First-principles data

rhombohedral Sc₂AlCrO₆ in R3 by HSE06 → optical permittivity ε_opt 4.12, refr. index 2.03, n_max − n_min 0.052, reflectance in the transparent region below the gap 0.116, αel 12.4 Å³ per formula unit
orthorhombic Mg₂MnSe₃ in Imm2 by r²SCAN+rVV10 and HSE06 (remark: signs depend on the cell's orientation) → piezoelectric stress constant (e15) -0.22 C/m2, piezoelectric stress constant (e24) 0.21 C/m2, piezoelectric stress constant (e31) -0.19 C/m2, piezoelectric stress constant (e32) 0.21 C/m2, piezoelectric stress constant (e33) 0.00 C/m2
trigonal TaNb₂TiN₄ in P3m1 by PET-MAD-S 1.6 (machine-learned potential) → lowest ω_opt(Γ) (< 0 if imaginary) 111.4 1/cm
orthorhombic BaHfAl in Pmmm by r2SCAN → largest local moment 0.10 μB, Js 0.01 T, magnitude of the spin polarisation P at the Fermi energy 17 %
1T-NiTe₂ by HSE06 → calculated bandgap 0.0 eV [lab value: band gap = 0 eV (a metal, no gap)]
monoclinic LaYTa₂O₈ in Cm, (1,1) superlattice by SevenNet-l3i5 (machine-learned potential) → formation energy per atom -3.2 eV/atom
monoclinic C₂₃H₁₄N₂ in P2₁ by r²SCAN+rVV10 → energy separation ΔE to the next valence band 0.00 eV
rhombohedral In₆WO₁₂ in R-3 by r2SCAN → Pugh's ratio B/G 2.50, speed of longitudinal sound waves 5.95 km s⁻¹, transverse sound velocity 3.04 km s⁻¹, average sound speed v_avg 3.40 km s⁻¹, θD 438 K, κ_min 1.3 W/(m K)
monoclinic Sr₃Al₂As₄ in C2/c, holes in the valence band by HSE06 + SOC → 300 K Seebeck coefficient when doped to 1e+18 carriers per cubic centimeter 385 μV K⁻¹, 300 K Seebeck coefficient when doped to 1e+19 carriers per cubic centimeter 198 μV K⁻¹, 300 K Seebeck coefficient when doped to 1e+20 carriers per cubic centimeter 67 μV K⁻¹, 300 K Seebeck coefficient when doped to 1e+21 carriers per cubic centimeter 15 μV K⁻¹
beta-Li₃TaO₄ in C2/c, Mg_Li, Wyckoff site 8f, x = 0.04, y = 0.1, z = 0.13, optimal growth conditions for forming this defect by r²SCAN with HSE06 band edges (remark: further charges may be stable) → formation energy for EF in the middle of the band gap -1.15 eV
orthorhombic LaPtGeSi in Cmcm by r2SCAN → second-order elastic constant C11 181 GPa, second-order elastic constant C12 77.0 GPa, second-order elastic constant C13 66.0 GPa, second-order elastic constant C22 192 GPa, second-order elastic constant C23 89.5 GPa, second-order elastic constant C33 195 GPa
trirutile-type MgTa₂O₆ by LDA → calculated bandgap 2.9 eV [lab value: optical gap = 4.28 eV (at an unstated temperature, from the absorption edge in transmission, on a single crystal)]